Compound; Symmetry; Case; experiment; Method; Result
MoTi; #221; -; -; EAM (force field); "G_VRH 85.55 GPa; Young's modulus (Voigt–Reuss–Hill average) 221.2 GPa; elastic tensor component C11 265.4 GPa; elastic tensor component C12 134.1 GPa; elastic tensor component C44 102.1 GPa; Poisson's ratio (Voigt–Reuss–Hill average) 0.293"
TaHfC; #166; -; -; rev-vdW-DF2; "ρ_calc 13.83 g/cm^3; N(E_F) 0.406 per eV per atom"
Gd2MgSeS3; R-3m; -; -; r²SCAN; net spin moment 0.0 μB/atom
YOCl; P4/nmm; -; formation enthalpy -1020 kJ/mol, or -3.53 eV/atom (powder, 298 K, oxide melt drop solution calorimetry); DFT-LDA; formation energy per atom -3.5 eV per atom
Ta₃LiK₄O₁₀; #186; -; -; r²SCAN; formation energy per atom -2.7 eV per atom
Li3Cr5O8; Pm; -; -; r²SCAN+U; formation energy per atom -2.1 eV per atom
HoCd; Pm-3m; -; -; r²SCAN; resistivity ρ at 300 K 29 micro-ohm cm
Hg₂SrGe₂; #139; -; -; r²SCAN; "ρ_calc 8.56 g/cm^3; cohesive energy per atom 2.38 eV per atom; N(E_F) 0.169 per eV per atom"
half-Heusler NiHfSi; -; -; -; r²SCAN; calculated band-gap energy 0.8 eV
VFe₂O₄; #44; -; -; r²SCAN; calculated direct band gap 0.40 eV
NaUN2; R-3m; -; -; a search for the first reaction (r²SCAN), in part estimated by learned potentials; negative of the reaction energy with ice 1.63 eV per molecule
RbNbO3; Cmcm; -; -; r²SCAN; "ρ_calc 3.46 g/cm^3; signed distance to the hull of all other phases (positive above) 43 meV atom⁻¹; cohesive energy per atom 5.83 eV per atom"
Ca₃As₄; #43; gap: G0W0, wavelength: 589, thickness: 500; -; G0W0 from r²SCAN; calculated G₀W₀ quasiparticle gap to which the spectrum is aligned 1.22 eV
AlAg; #141; -; -; RPBE; calculated band-gap energy 0.0 eV
ULu₆O₁₂; #148; -; -; r²SCAN; "relative coherence contribution to the lattice thermal conductivity at 300 K (r2SCAN) 9 %; Γ_4ph/Γ_total of heat-carrying phonons at 300 K (r2SCAN, BTE) 15 %"
Ba₂SO; #123; -; -; HSE06@PBE; calculated band-gap energy 2.9 eV